DFT results

r2SCAN+rVV10 run on monoclinic K3PaSn2S6 [C2/m, #12] finished: hole effective mass along the a axis = 0.59 m0, hole effective mass along b = 0.62 m0
r2SCAN+SOC run on hexagonal KAgClF [P63mc, #186] finished: SOC-induced valence-band spin splitting = 0.00 meV, magnitude of the conduction-band spin splitting = 0.00 meV
r²SCAN run on hexagonal Zr4Ta3 [P6/mmm, #191] finished: atomic volume = 21.0 Å3/atom
r2SCAN+U run on CsUCl5 [C2/c] finished: principal EFG component Vzz at the Cs site = -2.56 ×10²¹ V/m², Cs quadrupolar asymmetry parameter ηQ = 0.10, absolute value of the nuclear quadrupole coupling constant of cesium = 0.213 MHz, highest ν_NQR(Cs) = 0.046 MHz
r²SCAN run on rhombohedral Ca3Y3MgS8 [R-3m, #166] finished: Ca 3d partial density of states at the Fermi level per eV per Ca atom = 0.26, Y 4d partial density of states at the Fermi level per eV per Y atom = 0.60, S 3p partial density of states at the Fermi level per eV per S atom = 0.023
PET-MAD-S 1.6 (machine-learned potential) run on BaZnGe [P63/mmc] finished: atomic volume = 27.4 Å3/atom [measured: volume = 27.68 Å³/atom (diffraction)]
r2SCAN+U run on monoclinic CsLiCeBr5 [C2/c, #15] finished: occupied Br 4p band center relative to the valence band maximum = -2.12 eV
r²SCAN run on Ni4RhCu3 [P2/c] finished: atomic volume = 11.3 Å3/atom
r²SCAN run on monoclinic Sc2Co2Ge [C2/c, #15] finished: maximum spin moment within an atomic sphere = 1.01 Bohr magnetons, splitting between spin-up and spin-down bands averaged over the top 1 eV of filled states = 0.111 eV, average spin splitting within 1 eV above the conduction band minimum = 0.094 eV, max. current spin polarization P_max = 14 %, altermagnetic stabilisation energy, min E_other − min EAM = 7.9 meV per magnetic atom
r2SCAN+rVV10 run on Co(0001) on top of AlF3(01−12) (remark: this method failed a lab check: a work of adhesion's change between two substrates) finished: work of separation (WoS) = 0.45 J m⁻², Wad (capped at 2γ_metal) = 0.45 J m⁻², contact angle = 145 deg
r²SCAN run on wurtzite cadmium telluride [P63mc, #186] finished: lowest zone-centre optic mode frequency (negative when imaginary) = 28.45 cm-1, average κL at 300 K = 5.151 W/m-K, lattice thermal conductivity κ⊥ (normal to c) at 300 K = 5.053 W/m-K, κL,c(300 K) = 5.346 W/m-K, mean κ_lat of the monoisotopic crystal at T = 300 K = 5.229 W/m-K [measured: CdTe (F-43m): thermal conductivity = 6.3 W/(m K), thermal conductivity = 7.5 W/(m K) (300 K)]
r²SCAN run on monoclinic Y2Rh2In [C2/c, #15] finished: compression modulus = 102 GPa
GGA-PBEsol run on MgIn2S4 [Imma] finished: ΔEf = -0.85 eV per atom
r2SCAN+U+rVV10 run on monoclinic MnVI4 [P2/m, #10] finished: distance between the nearest vanadium and iodine atoms = 2.87 Å, distance between the nearest manganese and iodine atoms = 2.90 Å
r²SCAN run on SrGa2Si2O8 feldspar finished: ratio of bulk to shear moduli (K/G) = 3.00, longitudinal acoustic velocity = 5.70 km/s, transverse speed of sound = 2.74 km/s, mean sound speed = 3.08 km/s, Debye temperature θD = 380 K, minimum lattice thermal conductivity = 1.1 W/m-K
r2SCAN+SOC run on Fr5CuO2Se [P4/mmm] finished: SOC-induced valence-band spin splitting = 0.00 meV, valence-band spin-splitting strength αv = 0.00 eV Å, magnitude of the conduction-band spin splitting = 0.00 meV, conduction-band spin-splitting coefficient α = 0.00 eV Å
r²SCAN run on Hf2PdAl3 [P63/mmc] finished: magnetic moment = 0.21 μB/atom
r²SCAN run on tetragonal Sr2TiRuO6 [P4/mmm, #123] (remark: metallic, and in good metals electrons carry most of the heat) finished: ratio of bulk to shear moduli (K/G) = 1.74, longitudinal acoustic velocity = 7.65 km/s, transverse speed of sound = 4.36 km/s, mean sound speed = 4.85 km/s, Debye temperature θD = 630 K, minimum lattice thermal conductivity = 1.7 W/m-K
r2SCAN with HSE06 band edges run on Sr2TaN3 [Cmc21], Li on Sr's site (remark: further charges may be stable) finished: E_ZPL (electron capture, initial charge 0) = 2.55 eV, reorganization energy for electron capture by the q = 0 defect = 0.40 eV, average vibrational quantum for electron capture by a centre of charge 0 = 62 meV, classical electron capture barrier ΔEb (initial charge 0) = 2.88 eV, emission maximum assuming radiative electron capture by a center of charge 0 = 2.15 eV, PL band width W(300 K) for electron capture by the 0 state = 0.41 eV
r2SCAN+rVV10 with HSE06 band edges run on fluorite-type RaF2(110) covered by tetragonal HgCdTe2(100) [zincblende (110)] finished: band offset VBM(film) − VBM(substrate) = 4.35 eV, band offset CBM(film) − CBM(substrate) = -3.02 eV
r²SCAN run on Ba2CaMnSe4 [Pnma] finished: maximum magnetic moment on an individual atom = 4.10 Bohr magnetons, magnetization = 0.00 T, E(lowest non-FM order) − E(FM) = -59 meV per magnetic atom
r²SCAN run on hexagonal SrPd2 [P63/mmc, #194] finished: principal EFG component Vzz at the Sr site = -0.09 ×10²¹ V/m², Sr quadrupolar asymmetry parameter ηQ = 0.00, absolute value of the nuclear quadrupole coupling constant of strontium = 0.687 MHz, highest ν_NQR(Sr) = 0.114 MHz
HSE run on ScVSi [P4/nmm] finished: mean density of states in a window of roughly ±0.4 eV centred on EF = 0.445 states/eV per atom, DOS spin polarization near EF = 27.15 %, largest local spin magnetic moment μ_spin = 0.255 Bohr magnetons
r²SCAN run on orthorhombic Mg2ZnGa3 [Fmmm, #69] finished: colour parameter L* = 93, CIE 1976 a* coordinate = -2, CIE b* = 1, C* = 2
r2SCAN+rVV10 run on CrB-type ThCo finished: magnetic moment = 0.00 μB/atom
HSE06+SOC run on α-BaSn(PO4)2, p-type carriers finished: Seebeck coefficient (1e+18 cm⁻³ doping, 300 K) = 660 uV/K, Seebeck coefficient (1e+19 cm⁻³ doping, 300 K) = 463 uV/K, Seebeck coefficient (1e+20 cm⁻³ doping, 300 K) = 271 uV/K, Seebeck coefficient (1e+21 cm⁻³ doping, 300 K) = 107 uV/K
PET-MAD-S 1.6 (machine-learned potential) run on tetragonal CuZn2AlS4 [I-42m, #121] finished: ΔEf = -1.01 eV per atom
r2SCAN+rVV10 run on tetragonal In4Se [I4/m, #87] (remark: elastically unstable) finished: elastic modulus c11 = 44.9 GPa, elastic modulus c12 = 51.0 GPa, elastic modulus c13 = 28.7 GPa, elastic modulus c33 = 56.4 GPa, elastic modulus c44 = 14.4 GPa, elastic modulus c66 = 18.1 GPa
r²SCAN run on cubic perovskite sodium tantalum oxide finished: ΔE(VB1–VB2) = 0.00 eV
r²SCAN run on tetragonal Y2Zr2O5Se2 [I4/mmm, #139] finished: principal EFG component Vzz at the Y site = 2.91 ×10²¹ V/m², Y quadrupolar asymmetry parameter ηQ = 0.00, principal EFG component Vzz at the Zr site = 5.06 ×10²¹ V/m², Zr quadrupolar asymmetry parameter ηQ = 0.00, absolute value of the nuclear quadrupole coupling constant of zirconium = 21.5 MHz, highest ν_NQR(Zr) = 6.46 MHz
r²SCAN run on TlNpSnBr6 [P-31c], 237Np Mössbauer spectrum finished: isomeric shift of Np referred to NpAl2 = 29 mm/s
MVS run on Ti2Si2O7 [C2/m] finished: magnetic moment = 0.18 μB/atom